First-principles data

Calculations on GaAl4As5 (space group R3m) with DFT-PBEsol yield a theoretical direct gap Eg,dir of 1.218 eV. Calculations on In2AlN3 (space group P-3m1) (under +4.5% shear between [0001] and [11-20]) with PBEsol+D3 yield a theoretical direct gap Eg,dir of 1.205 eV. With HSE06@PBE, we obtain for tetragonal thallium indium diselenide a theoretical direct gap Eg,dir of 0.885 eV. Experimentally, TlInSe2 (I4/mcm) has a smallest direct gap of 1.36 eV (TlSe type, single crystal, forbidden direct transition fit, optical absorption). Calculations on Na2ZrMoO6 (space group R3) with DFT-HSE06 yield a theoretical direct gap Eg,dir of 3.327 eV. With AM05, we obtain for β-BaCu2S2 (+3% (001) biaxial strain) (remark: doubtful: the gap is so narrow that the bands may be crossed or inverted) a theoretical direct gap Eg,dir of 0.108 eV. In the lab, unstrained BaCu2S2 (α, Pnma) shows a band gap of 2.3 eV. With WC, we obtain for CsBa2PBr2 (space group P-6m2) a theoretical direct gap Eg,dir of 1.368 eV. With HSE06@PBE, we obtain for AlBN2 (space group Pm) a theoretical direct gap Eg,dir of 4.464 eV. Calculations on NaYS2 (space group R-3m) (on the lattice of NaInS2) with DFT-HSE06 yield a theoretical direct gap Eg,dir of 3.807 eV. Calculations on zinc-blende indium(III) phosphide (space group F-43m) with GW (G0W0@PBEsol) yield a theoretical direct gap Eg,dir of 1.164 eV. Measurements on it find a band gap of 1.35 eV (300 K). With PBE+D2, we obtain for beta-indium monoselenide a theoretical direct gap Eg,dir of 0.722 eV. Measurements on it find a band gap of 1.34 eV (12 K, photoluminescence). Calculations on NaBiF6 (space group Fm-3m) (on the lattice of NaSbF6) with DFT-HSE06 yield a theoretical direct gap Eg,dir of 5.070 eV. Calculations on PbSrTi2O6 (space group Pmm2) (lattice fixed to that of BaSrTi2O6) with optB86b-vdW yield a theoretical direct gap Eg,dir of 2.245 eV.